First-principles data

rVV10 gives TiAlI6 (space group R3) a lowest optical phonon at the zone centre (negative if imaginary) of 22.94 cm⁻¹.
LDA gives alpha-magnesium antimonide (at 1 GPa) a lowest optical phonon at the zone centre (negative if imaginary) of 77.22 cm⁻¹.
LDA gives Sn (space group P63/mmc) a lowest optical phonon at the zone centre (negative if imaginary) of 27.75 cm⁻¹.
SevenNet-0 (machine-learned potential) gives HfWVC2 (space group R3m) a lowest optical phonon at the zone centre (negative if imaginary) of 84.85 cm⁻¹.
r²SCAN gives epsilon-titanium dihydride (space group I4/mmm) (+3.38% shear strain between [001] and [110]) a lowest optical phonon at the zone centre (negative if imaginary) of 1065 cm⁻¹, an electron-phonon coupling constant λ of 0.228 and an electrons' mean free path at 300 K of 8.732 nm.
PET-OMAD-S (machine-learned potential) predicts that Al3PAs2 (space group Imm2) has a lowest optical phonon at the zone centre (negative if imaginary) of 86.98 cm⁻¹.
PBEsol gives Au2PdSn (space group P-6m2) a lowest optical phonon at the zone centre (negative if imaginary) of 87.49 cm⁻¹.
LDA predicts that RbLiO (space group P4/nmm) has a lowest optical phonon at the zone centre (negative if imaginary) of 74.41 cm⁻¹.
SevenNet-l3i5 (machine-learned potential) predicts that MoWAl6 (space group P4/mmm) has a lowest optical phonon at the zone centre (negative if imaginary) of 99.96 cm⁻¹.
SevenNet-0 (machine-learned potential) gives TiNbMoAl (space group F-43m) a lowest optical phonon at the zone centre (negative if imaginary) of 91.21 cm⁻¹.
PBEsol predicts that Na2HgO2 (space group I4/mmm) has a lowest optical phonon at the zone centre (negative if imaginary) of 103.9 cm⁻¹, a mean lattice thermal conductivity at 300 K of 4.998 W/(m K), a lattice thermal conductivity across the c axis at 300 K of 4.359 W/(m K), a lattice thermal conductivity along the c axis at 300 K of 6.275 W/(m K) and a mean lattice thermal conductivity at 300 K with a single isotope of each element of 5.027 W/(m K).
LDA gives TiAlN2 (space group P4/mmm) a lowest optical phonon at the zone centre (negative if imaginary) of 288.7 cm⁻¹.
r²SCAN predicts that Ru5Ir (space group R32) has a lowest optical phonon at the zone centre (negative if imaginary) of 156.2 cm⁻¹.
PBEsol predicts that BaSb2O6 (space group P-31m) has a lowest optical phonon at the zone centre (negative if imaginary) of 90.95 cm⁻¹, a mean lattice thermal conductivity at 300 K of 7.520 W/(m K), a lattice thermal conductivity across the c axis at 300 K of 9.413 W/(m K), a lattice thermal conductivity along the c axis at 300 K of 3.733 W/(m K) and a mean lattice thermal conductivity at 300 K with a single isotope of each element of 7.568 W/(m K).
SevenNet-0 (machine-learned potential) predicts that Zr2SnSiO8 (space group I-4m2) has a lowest optical phonon at the zone centre (negative if imaginary) of 66.67 cm⁻¹.
MACE-MPA-0 (machine-learned potential) gives Ta2CSi (space group Pmm2) a lowest optical phonon at the zone centre (negative if imaginary) of 74.51 cm⁻¹.
In the lab, unstrained HfNiSn (F-43m) shows a thermal conductivity of 6.7 W/(m K) (300 K). In the lab, unstrained HfNiSn (MgAgAs type, F-43m) shows a thermal conductivity of 7 W/(m K) (298 K, approximate value). In the lab, unstrained HfNiSn (half-Heusler, F-43m) shows a thermal conductivity of 6.7 W/(m K) (298 K). PBEsol predicts that half-Heusler hafnium nickel tin (space group F-43m) (+2.4% biaxial strain in the (001) plane) has a lowest optical phonon at the zone centre (negative if imaginary) of 154.0 cm⁻¹, a mean lattice thermal conductivity at 300 K of 14.30 W/(m K), a lattice thermal conductivity across the c axis at 300 K of 13.28 W/(m K), a lattice thermal conductivity along the c axis at 300 K of 16.35 W/(m K) and a mean lattice thermal conductivity at 300 K with a single isotope of each element of 14.86 W/(m K).
LDA gives Hg2ZnTe3 (space group I-4m2) a lowest optical phonon at the zone centre (negative if imaginary) of 22.09 cm⁻¹.
rev-vdW-DF2 gives silicon carbide (SiC) (space group P-6m2) (-1% biaxial strain in the (0001) plane) a lowest optical phonon at the zone centre (negative if imaginary) of 66.45 cm⁻¹.
PBEsol gives α-thallium metal a lowest optical phonon at the zone centre (negative if imaginary) of 33.75 cm⁻¹.
PBE predicts that Ge5C3 (space group P-43m) (+2% uniaxial strain along [001]) has a lowest optical phonon at the zone centre (negative if imaginary) of 135.7 cm⁻¹.
PBE predicts that half-Heusler HfNiSi (at 2 GPa) has a lowest optical phonon at the zone centre (negative if imaginary) of 240.7 cm⁻¹.
SevenNet-l3i5 (machine-learned potential) gives Sr3Nb2SnO9 (space group P-3m1) a lowest optical phonon at the zone centre (negative if imaginary) of -116.4 cm⁻¹.
r2SCAN+D4 predicts that SrBiO2I (space group Cmcm) (+1% biaxial strain in the (010) plane) has a lowest optical phonon at the zone centre (negative if imaginary) of 55.86 cm⁻¹, a mean electronic relative permittivity of 4.508 and a long-wavelength refractive index (mean over directions) of 2.123.
PBEsol predicts that Ca2PI (space group R-3m) (-2.4% biaxial strain in the (11-20) plane) has a lowest optical phonon at the zone centre (negative if imaginary) of 76.43 cm⁻¹, a mean lattice thermal conductivity at 300 K of 3.007 W/(m K), a lattice thermal conductivity across the c axis at 300 K of 3.397 W/(m K), a lattice thermal conductivity along the c axis at 300 K of 2.228 W/(m K) and a mean lattice thermal conductivity at 300 K with a single isotope of each element of 3.018 W/(m K).
PET-MAD-S 1.6 (machine-learned potential) predicts that AlB2-type molybdenum diboride (at 8 GPa) has a lowest optical phonon at the zone centre (negative if imaginary) of 343.7 cm⁻¹.
PBEsol predicts that rock-salt ScN (space group Fm-3m) (+1% uniaxial strain along [001]) has a lowest optical phonon at the zone centre (negative if imaginary) of 268.8 cm⁻¹.
PET-OMat-S (machine-learned potential) gives inverse perovskite Ti3InC a lowest optical phonon at the zone centre (negative if imaginary) of 166.5 cm⁻¹.
MACE-MPA-0+D3(BJ) (machine-learned potential) predicts that sodium azide (NaN3) (space group R-3m) has a lowest optical phonon at the zone centre (negative if imaginary) of 147.0 cm⁻¹.
PET-OMat-S (machine-learned potential) predicts that AlNbC2 (space group P3m1) (remark: doubtful) has a lowest optical phonon at the zone centre (negative if imaginary) of 122.0 cm⁻¹.
vdW-DF2 predicts that tetragonal BaO2 (space group I4/mmm) (+2.4% biaxial strain in the (001) plane) has a lowest optical phonon at the zone centre (negative if imaginary) of 43.26 cm⁻¹.
PET-OMAD-S (machine-learned potential) predicts that BaSrBi2Sb2 (space group Cm) has a lowest optical phonon at the zone centre (negative if imaginary) of 33.87 cm⁻¹.